Q: What does DFT-r2SCAN give for tetragonal iron disilicide?
A: The volume is 12 Å³ per atom.
When it is measured, the volume is 12.47 Å³/atom (diffraction).